DFT results

FeGaAl [I4mm], at 6 gigapascals by r2SCAN+rVV10 -> V/N 12.0 A^3/atom
ZnSc2S4 [Fd-3m] by HSEsol -> V/N 20.2 A^3/atom
MgTiAg4 [Cmmm], uniaxial [100] strain of -1.5% by EAM (force field) (remark: doubtful: it relaxed to a cell whose proportions differ from the given one's by over 8%) -> V/N 18.3 A^3/atom
HfW3O8 [C222] by PBEsol -> V/N 11.2 A^3/atom
PtSb2S4 [P21/m] by r2SCAN+rVV10 -> V/N 23.9 A^3/atom
WSn4S8Se2 [P3m1] by rev-vdW-DF2 -> V/N 22.5 A^3/atom
B2AsP [P-4m2] by HSE06 -> V/N 12.5 A^3/atom
Sc3RuIn3Ge2 [P-62m] by r²SCAN -> V/N 20.0 A^3/atom
MoFePt2 [I4/mmm] by r²SCAN -> V/N 14.5 A^3/atom
RbYHgO3 [P21/m] by r²SCAN -> V/N 19.4 A^3/atom
NbWO4 [I41md] by PET-OMat-S (machine-learned potential) (remark: doubtful: it relaxed to a cell whose proportions differ from the given one's by over 8%) -> V/N 12.7 A^3/atom
InAlSb2 [P-4m2] by MS0 -> V/N 32.2 A^3/atom
Dy2OSeF2 [P63/m] by r²SCAN -> V/N 15.8 A^3/atom
PdIn6Ge2 [P-62m] by r²SCAN -> V/N 22.7 A^3/atom
InSb3STe3Se2 [Cm] by rVV10 -> V/N 30.5 A^3/atom
HfPd3 [Pm-3m] by PBEsol -> V/N 15.5 A^3/atom [experimental value: HfPd3 (P63/mmc): volume 15.57 Å³/atom (diffraction)]
Zr2CoNi [Amm2], uniaxial [001] strain of -2% by EAM (force field) (remark: doubtful: it relaxed to a cell whose proportions differ from the given one's by over 8%) -> V/N 15.9 A^3/atom
Al2B4N3As3 [Amm2] by r2SCAN+D3(BJ) -> V/N 14.5 A^3/atom
RbCuSbCl5 [C2/c] by r2SCAN+rVV10 -> V/N 28.6 A^3/atom
Ru4IrPtNi2Al8 [Fmm2] by PBEsol -> V/N 13.0 A^3/atom
Cs2BaCd2S4 [C2/m] by r2SCAN+rVV10 -> V/N 31.5 A^3/atom
CoNi2Si3P6 [C2] by MACE-MPA-0 (machine-learned potential) -> V/N 16.6 A^3/atom
Mo2N [R-3m] by PBEsol -> V/N 11.7 A^3/atom [experimental value: Mo2N (I41/amd): volume 11.76 Å³/atom (diffraction)]
Ti3NbN4 [Pm-3m] by PBEsol -> V/N 9.6 A^3/atom
Er2Ti3Si4 [P41212] by r²SCAN -> V/N 17.6 A^3/atom [experimental value: volume 17.21 Å³/atom (diffraction)]
MgHg2CdGe2Si2P8 [P-4] by r²SCAN -> V/N 21.7 A^3/atom
TiVMoGa [F-43m] by r²SCAN -> V/N 14.9 A^3/atom
HfZr2TiN2 [Pm] by r2SCAN+SOC -> V/N 15.0 A^3/atom
Ti2O3 [Immm] by r2SCAN+U -> V/N 11.3 A^3/atom [experimental value: Ti2O3 (R-3c): volume 10.44 Å³/atom (diffraction)]
LaSn2Sb [P4/mmm] by HSE06 -> V/N 27.7 A^3/atom
Sr2Au3ZnSn4 [P-4m2] by r²SCAN -> V/N 24.8 A^3/atom
LaAuCd2 [Cmcm] by r²SCAN -> V/N 24.2 A^3/atom